DFT results

1. CoMnTiV (P4mm): r²SCAN Fermi-level DOS projected onto Ti 3d orbitals (per eV per Ti atom) 0.59, Fermi-level DOS projected onto V 3d orbitals (per eV per V atom) 1.25, Fermi-level DOS projected onto Mn 3d orbitals (per eV per Mn atom) 0.38, Fermi-level DOS projected onto Co 3d orbitals (per eV per Co atom) 0.43
2. YNiHgSi2 (I-4m2): MACE-MPA-0 (machine-learned potential) formation energy from the elements -0.38 eV atom⁻¹
3. BeGeN2 (I-42d): r²SCAN n<sub>o</sub> 2.213, refractive index for light polarized along the c axis 2.232
4. BiZn2VO6 (P-1): r²SCAN density ρ 6.21 g/cm^3, energy relative to the most stable decomposition products 4 meV per atom, cohesive energy per atom 4.59 eV atom⁻¹
5. Ca<sub>2</sub>Ga<sub>4</sub>Pd<sub>3</sub>Rh (P-4m2): r²SCAN hyperbolic bandwidth 0.00 eV, absorptive part ε<sub>2</sub> of the interband dielectric function averaged from 800 to 2500 nm 48
6. amorphous C55Si45 at 2.660 g/cm³: r2SCAN+rVV10 (remark: a learned potential made the glass; the glass is under strong stress) p -12.5 GPa
7. AuGaZr (10-11) (P-6m2), top layer half a plane of Au, then Zr: r²SCAN workfunction 3.99 eV
8. AsBaHfO<sub>8</sub>P (Cm): HSE06+BSE lowest direct exciton binding energy 1.602 eV, first bright exciton energy E<sub>X</sub> 4.925 eV, index of refraction n at a wavelength of 589 nm accounting for electron-hole attraction 1.807
9. Sb<sub>3</sub>ZnZr<sub>5</sub> (P6<sub>3</sub>/mcm): r²SCAN formation energy from the elements -0.81 eV atom⁻¹
10. IrSn<sub>2</sub> (I4/mcm): HSE12 average volume per atom 19.4 Å³ per atom [experiment: IrSn2 (Fm-3m): volume = 21.22 Å³/atom (diffraction)]
11. Bi<sub>2</sub>NaO<sub>6</sub>Sc (R3): MACE-MPA-0 (machine-learned potential) lowest zone-center optical phonon frequency (negative if imaginary) 106.8 cm⁻¹
12. Br<sub>7</sub>RuTl<sub>3</sub> (P1): r2SCAN+rVV10 magnetic moment 0.00 Bohr magnetons per atom
13. ScHf6Zr (Amm2): r²SCAN nearest-neighbour Hf–Hf distance 3.13 Å, shortest Hf–Zr distance 3.14 Å, shortest Sc–Hf distance 3.14 Å
14. Ba<sub>2</sub>SiTe<sub>4</sub> (P2<sub>1</sub>/m), hole transport: HSE06 with spin–orbit coupling (PF/τ)_max (300 K) 4.8 ×10¹⁰ W/(m K² s), (PF/τ)_max (600 K) 13 ×10¹⁰ W/(m K² s), (PF/τ)_max (900 K) 20 ×10¹⁰ W/(m K² s)
15. amorphous S-Ge-Te (31 at.% Ge and 29 at.% Te, balance S): r2SCAN+rVV10 (remark: a learned potential made the glass) density ρ 3.949 g/cm^3, elastic modulus 18.467 GPa, average coordination number 2.627, mean nearest-neighbour bond distance 2.401 Å, per-atom formation energy -0.139 eV atom⁻¹
16. Mn4FeGa (C2/m): r2SCAN+rVV10 formation energy from the elements -0.12 eV atom⁻¹
17. SrCuScSe3 (P21/m), interstitial H, in the growth that favours it most: r2SCAN with HSE06 band edges formation energy (E<sub>F</sub> = E<sub>g</sub>/2) 1.93 eV
18. NbSe<sub>7</sub>TeW<sub>3</sub> (P3m1), +3% uniaxial strain parallel to [1-100]: HSE06+D3(BJ) electronic density of states near the Fermi level (within about 0.4 eV) 0.195 states/eV per atom, energy relative to the unstrained structure 7.410 meV per atom, stress along the uniaxial loading direction (positive for tension) 4.763 GPa
19. PdAu6In (Amm2): r²SCAN ε<sub>1</sub> at 633 nm -12, imaginary part of the dielectric constant at a wavelength of 633 nm 12
20. CrPRu (Pnma): r2SCAN shifted to the HSE06 gap n<sub>a</sub>(589 nm) 4.62, refractive index for 589 nm light polarised parallel to the b-axis 4.71, n (E ∥ c, λ = 589 nm) 5.18
21. CoGa<sub>2</sub>La<sub>2</sub> (P-1): r²SCAN La 5d orbital occupancy per atom 2.2, occupied La 5d band center relative to the Fermi level -1.90 eV, La 4f orbital occupancy per atom 0.2, occupied La 4f band center relative to the Fermi level -1.24 eV, Co 3d orbital occupancy per atom 7.9, occupied Co 3d band center relative to the Fermi level -1.70 eV
22. Al2SbAs (P-4m2): HSEsol calculated smallest direct gap 1.28 eV, calculated E<sub>g</sub>^SOC 1.09 eV, density ρ 4.08 g/cm^3, energy relative to the most stable decomposition products 35 meV per atom
23. BaO<sub>14</sub>P<sub>4</sub>Rh<sub>2</sub> (P-1): r²SCAN hydrostatic pressure coefficient of the energy gap 41.7 meV/GPa, calculated band gap volume deformation potential -2.59 eV, calculated logarithmic volume derivative of the minimum direct bandgap -2.89 eV, inverse volume compressibility 62.1 GPa
24. Br<sub>6</sub>CsKPu (Cc): r2SCAN+U magnetic moment 0.44 Bohr magnetons per atom
25. TaHS2 (R3m): r2SCAN+rVV10 DOS effective mass m<sub>d</sub>* of the conduction band 2.5 m₀, conduction-band effective DOS at 300 K 9.6e+19 per cm³, energy separation between the two lowest conduction bands 0.65 eV, hole mass 0.85 m₀, hole DOS mass m<sub>dh</sub> 3.0 m₀, valence band effective density of states N<sub>v</sub> at 300 K 1.3e+20 per cm³
26. AlS<sub>3</sub>Y<sub>4</sub> (Cmmm), neutral Al vacancy, pure-element reservoirs, 32-atom supercell: SOGGA (remark: doubtful: it includes the strain energy of another functional's geometry) defect formation energy 0.69 eV
27. O<sub>4</sub>TaY (P-4m2), pressurized to 10 GPa: SevenNet-0 (machine-learned potential) average volume per atom 11.0 Å³ per atom [experiment: O4TaY (P2/c) at ambient pressure: volume = 12.25 Å³/atom (diffraction)]
28. AuMg<sub>2</sub>Rh (P4/mmm): r²SCAN (remark: metallic, and in good metals electrons carry most of the heat) electronic thermal conductivity κ<sub>e</sub> at 300 K estimated using the Wiedemann-Franz law 120 W/m·K, bulk/shear modulus ratio 2.06, speed of longitudinal sound waves 4.50 km/s, S-wave velocity V<sub>S</sub> 2.44 km/s, average sound velocity 2.73 km/s, T<sub>Debye</sub> 323 K, glass limit of κ<sub>lat</sub> 0.82 W/m·K
29. BiCa<sub>2</sub>F (P2<sub>1</sub>/c), Bi antisite on the F site, growth conditions most conducive to defect formation: r2SCAN+rVV10 with HSE06 band edges formation energy (E<sub>F</sub> = E<sub>g</sub>/2) 2.25 eV
30. Cl<sub>2</sub>Fe<sub>2</sub>O<sub>5</sub>Sr<sub>3</sub> (I4/mmm): r2SCAN+U compression modulus 75 GPa
31. Ag<sub>2</sub>GeMgO<sub>4</sub> (1 2 3) (I-4): r²SCAN (remark: may be polar) surface energy 0.99 J/m^2
32. HfK<sub>2</sub>N<sub>6</sub>Zr<sub>3</sub> (Amm2): HSE calculated energy gap 2.24 eV